AgCuZnGeTe4 (space group I-4) | HSE06 | calculated smallest direct gap 0.38 eV | calculated SOC-corrected band gap 0.13 eV | calculated smallest direct gap including spin–orbit coupling (SOC) 0.13 eV
ZnGaCrO4 (space group Imma) | r2SCAN+U | rms atomic displacement of zinc per Cartesian direction at 298 K 0.069 angstrom | rms atomic displacement of gallium per Cartesian direction at 298 K 0.061 angstrom | rms atomic displacement of chromium per Cartesian direction at 298 K 0.056 angstrom | rms atomic displacement of oxygen per Cartesian direction at 298 K 0.066 angstrom
Sc4Ni2PtZn (space group R-3m) | r²SCAN | mean Sc Bader volume 10.9 Å^3 | mean Ni Bader volume 20.9 Å^3 | mean Pt Bader volume 28.0 Å^3 | mean Zn Bader volume 21.4 Å^3
Sc3Zr3PdTe2 (space group P-62m) | r²SCAN | L* 75 | redness (a*) 3 | b* coordinate in CIELAB colour space 4 | C* 5
double perovskite Ba2MgWO6 | revPBE | V/N 14 Å³ per atom [measured: volume 13.32 Å³/atom (diffraction)]
LaBiZnO4 (space group P2_1/c) | r2SCAN+rVV10 | calculated bandgap energy 3.2 eV
La3YTi4O14 (space group R-3m) | r²SCAN | bulk modulus B 192 GPa
LiTiP2O7 (space group P2_1) | r2SCAN+U | electron density-of-states effective mass 10 m₀ | effective conduction band density of states (300 K) 8.5e+20 cm^-3 | separation between the lowest conduction band and the next one of the same spin 0.00 eV | energy offset to the CBM of the other spin channel 0.65 eV | effective mass of holes 24 m₀ | m_h* (DOS) 12 m₀
R-3m RbErS2(0001) on R-3m Bi2Se3(0001) | r2SCAN+rVV10 with HSE06 band edges (remark: 4f levels left out) | valence band offset (film relative to the substrate) 0.89 eV
La2Ge2Si (space group C2/m) | r²SCAN | reflectance at 450 nm 47 % | reflectance at 550 nm 50 % | reflectance at 633 nm 52 % | reflectance at 650 nm 52 %
HoNi10Si2 (space group P4/nmm) | r²SCAN | EFG tensor eigenvalue V_zz for Si -3.10 ×10²¹ V/m² | Si-site field-gradient asymmetry parameter 0.53
NaTb(SO4)2·H2O (space group P3_121) | HSE06 (remark: 4f levels left out) | calculated bandgap energy 7.9 eV